First-principles data

Formula	Symmetry	Case	Method	Volume [Å³/atom]	experimental value
B2 CaPd	-	-	PBE	22.2	-
hcp Zn	-	-	r²SCAN	14.6	volume = 15.21 Å³/atom (diffraction)
perovskite KTaO3	-	-2.4% biaxial strain parallel to (001)	PET-OMat-S (machine-learned potential)	12.6	unstrained KTaO3 (Pm-3m): volume = 12.69 Å³/atom (298 K, diffraction)
orthorhombic Cs1 H3 V1	Ama2	-	r2SCAN+rVV10	18.4	-